TaCrNi (Amm2) | r2SCAN meta-GGA | average volume per atom: 13.4 Å³ per atom
V2RhPt9 (P4/mmm) | r2SCAN meta-GGA | average volume per atom: 14.8 Å³ per atom
Mg4SSe2Te (C222), +0.8% uniaxial strain along [001] | DFT (PBEsol) | average volume per atom: 26.8 Å³ per atom
AlGa (R-3m), -0.5% (0001) biaxial strain | DFT-LDA (remark: doubtful: the k-mesh, or the interpolation on it, may be too coarse) | average volume per atom: 16.3 Å³ per atom
TiRuCN (I-4m2) | vdW-DF3-opt1 | average volume per atom: 9.7 Å³ per atom
La4Pd12Al (Im-3m) | r2SCAN meta-GGA | average volume per atom: 18.7 Å³ per atom
MgZnS<sub>2</sub> (Pmn2<sub>1</sub>) | PET-OMat-S+D3(BJ) (machine-learned potential) | average volume per atom: 21.2 Å³ per atom
IrP2 (P21/c) | SevenNet-l3i5 (machine-learned potential) | average volume per atom: 15.5 Å³ per atom
beta-cristobalite SiO2 (I-42d) | DFT (PBEsol) | average volume per atom: 15.3 Å³ per atom [expt.: SiO2 (P3221): volume 12.56 Å³/atom (diffraction)]
TiPtO<sub>4</sub> (Cmmm) | rev-vdW-DF2 | average volume per atom: 10.8 Å³ per atom
Nb<sub>2</sub>W<sub>4</sub>Mo<sub>3</sub> (P-3m1) | r2SCAN meta-GGA | average volume per atom: 16.2 Å³ per atom
MgSbTe<sub>2</sub>I (C2/m) | DFT (PBEsol) | average volume per atom: 31.7 Å³ per atom
Ga<sub>2</sub>AlN<sub>3</sub> (Imm2), +2% (001) biaxial strain | PET-OMAD-S (machine-learned potential) | average volume per atom: 11.3 Å³ per atom
palmierite-type barium orthovanadate, uniaxial strain ε = -1.5% along [1-100] | PET-OMAD-S (machine-learned potential) | average volume per atom: 15.5 Å³ per atom [expt.: unstrained Ba3V2O8 (R-3m): volume 15.79 Å³/atom (diffraction)]
Yb<sub>3</sub>Rh<sub>4</sub>Ge<sub>13</sub> (Pm-3n) | r2SCAN meta-GGA | average volume per atom: 18.0 Å³ per atom
C<sub>8</sub>H<sub>12</sub>N<sub>4</sub> (P-1), pressurized to 0.5 GPa | r2SCAN+D3(BJ) | average volume per atom: 8.9 Å³ per atom [expt.: C8H12N4 (P-1) at ambient pressure: volume 9.86 Å³/atom (183 K, diffraction)]